formula & symmetry & case & method & remark & result & expt. \\
\hline
SrW2O6 & C2/m & - & r2SCAN & - & min. optical phonon freq. at Γ (imag. as negative) 110.2 1/cm & - \\
Ti₃OCl₇ & Cm, No. 8 & - & r2SCAN+U+rVV10 & - & formation energy -2.1 eV/atom & - \\
NaBaBiHfO₆ & F4̄3m, No. 216 & - & r2SCAN & - & computed SOC-corrected minimum direct gap 2.12 eV & - \\
Ti₃Cr₃GaGe₂ & P6̄, No. 174 & - & r2SCAN & - & atomic volume 15 Å^3/atom & - \\
HfZrO4 & P21 & Ga on Zr's site & r2SCAN with HSE06 band edges & further charges may be stable & transition level (+/-) above E_v 1.04 eV; transition level (+/-) below E_c 4.66 eV & - \\
elpasolite-type (NH₄)₂NaAlF₆ & - & valence-band holes & HSE06+SOC & The holes are so heavy that they may hop rather than move in bands, which the calculation assumes & maximum PF/τ at 300 K 19 ×10¹⁰ W/(m K² s); maximum PF/τ at 600 K 18 ×10¹⁰ W/(m K² s); maximum PF/τ at 900 K 16 ×10¹⁰ W/(m K² s) & - \\
NiCu₂Au & I4̄m2, No. 119 & - & r2SCAN & - & density of electronic states at ε_F 0.47 per eV per atom & - \\
VPt4 & I4/m & - & r2SCAN & metallic, and in good metals electrons carry most of the heat & ratio of bulk modulus to shear modulus 2.53; speed of longitudinal sound waves 4.50 km/s; sound velocity v_T (shear mode) 2.29 km/s; Debye sound velocity v_D 2.57 km/s; T_Debye 311 K; minimum lattice contribution to the thermal conductivity 0.84 W/mK & - \\
HfZr₃Co₄Fe₄In₄ & P4̄3m, No. 215 & - & MACE-MPA-0 (machine-learned potential) & - & min. optical phonon freq. at Γ (imag. as negative) 90.57 1/cm & - \\
BeCu2SiTe4 & I-42m & - & PBEsol & - & min. optical phonon freq. at Γ (imag. as negative) 63.03 1/cm & - \\
CaNb2F12 & C2 & electrons & r2SCAN+SOC & The electrons are so heavy that they may hop rather than move in bands, which the calculation assumes & maximum PF/τ at 300 K 2.9 ×10¹⁰ W/(m K² s); maximum PF/τ at 600 K 2.6 ×10¹⁰ W/(m K² s); maximum PF/τ at 900 K 2.2 ×10¹⁰ W/(m K² s) & - \\
RbSnBi & P6₃mc, No. 186 & - & SevenNet-0 (machine-learned potential) & - & bulk elastic modulus 11 GPa & - \\
NdTe3 & Cmcm & - & r2SCAN+rVV10 & - & spectral reflectance R(λ) at 450 nm 32 %; spectral reflectance R(λ) at 550 nm 39 %; spectral reflectance R(λ) at 633 nm 63 %; spectral reflectance R(λ) at 650 nm 64 % & - \\
half-Heusler ThNiSn & - & valence-band holes & r2SCAN+SOC & The undoped crystal's own electrons and holes change the coefficient by 10 μV/K or more up to 10¹⁹ per cm³ at 300 K, up to 10²⁰ at 600 K and up to 10²⁰ at 900 K, and the second set's often at heavier doping and lower temperature too. Those values, of which some even have their sign reversed, hang on the gap, and on giving electrons and holes the same relaxation time. HSE06 gives these bands a gap of 0.20 eV & thermopower at 900 K for a doping level of 1e+18 cm⁻³ -26 μV/K; thermopower at 900 K for a doping level of 1e+19 cm⁻³ -14 μV/K; thermopower at 900 K for a doping level of 1e+20 cm⁻³ 86 μV/K; thermopower at 900 K for a doping level of 1e+21 cm⁻³ 121 μV/K & - \\
Y₆Sc₂Zn & P4₂/mnm, No. 136 & - & r2SCAN & - & intraband plasma frequency 1.57 eV; r.m.s. Fermi speed 1.55 ×10⁵ m/s; resistivity–mean free path product (ρλ) 32.7 ×10⁻¹⁶ Ω m²; minimum unscreened plasma frequency 1.18 eV; largest principal value of ω_p 2.14 eV; ρλ product along the best axis 18.9 ×10⁻¹⁶ Ω m² & - \\
CaPb₃ & Pm3̄m, No. 221 & valence-band holes & r2SCAN+SOC & The undoped crystal's own electrons and holes change the coefficient by 10 μV/K or more up to 10²⁰ per cm³ at 300 K, up to 10²¹ at 600 K and up to 10²¹ at 900 K, and the second set's often at heavier doping and lower temperature too. Those values, of which some even have their sign reversed, hang on the overlap, and on giving electrons and holes the same relaxation time. r2SCAN can close a real gap. HSE06 gives these bands no gap & thermopower at 900 K for a doping level of 1e+18 cm⁻³ -23 μV/K; thermopower at 900 K for a doping level of 1e+19 cm⁻³ -22 μV/K; thermopower at 900 K for a doping level of 1e+20 cm⁻³ -19 μV/K; thermopower at 900 K for a doping level of 1e+21 cm⁻³ 14 μV/K & - \\
Ca3Mg2V3O12 & I41/acd & - & r2SCAN+U & - & bulk elastic modulus 117 GPa & - \\
VF₃ & I4₁/a, No. 88 & - & r2SCAN+U & - & formation energy -3.2 eV/atom & VF3 (R-3c): formation enthalpy = -1263 kJ/mol (quoted experimental enthalpy) \\
Ta6PdPt & Pm-3 & - & N12-SX & - & atomic volume 17 Å^3/atom & - \\
Cd₅HgS₃Se₃ & Cm, No. 8 & Zn-for-Cd substitution (site 1 of 5), 1 out of 15 & DD-r2SCANH & - & computed widest band gap in the vicinity of the Fermi level 1.895 eV; computed HOMO-LUMO gap 1.895 eV & - \\
Ca₃AuIn₃Sn₂ & P6̄2m, No. 189 & - & r2SCAN & - & spectral reflectance R(λ) at 450 nm 53 %; spectral reflectance R(λ) at 550 nm 63 %; spectral reflectance R(λ) at 633 nm 63 %; spectral reflectance R(λ) at 650 nm 63 % & - \\
Mg₂NiPt & Cmmm, No. 65 & - & r2SCAN & - & Ni-3d N(E_F) per eV per Ni atom 0.30; Pt-5d N(E_F) per eV per Pt atom 0.087 & - \\
hexagonal Ti₃AlC₂(0001)/cubic GaAs(111)B interface & - & - & r2SCAN+rVV10 & - & shortest nearest-neighbour distance across the interface 2.50 Å; interface dipole barrier -0.437 eV & - \\
BaAg₂VTeS₂Se & P1, No. 1 & - & PBEsol & - & ρ 5.514 g/cm^3; nearest-neighbor distance averaged over all atoms 2.475 Å; lattice parameter along the a axis 6.329 Å; b lattice parameter 6.342 Å; length of lattice vector c 6.527 Å; mean V-site bond distance (CN = 4) 2.334 Å & - \\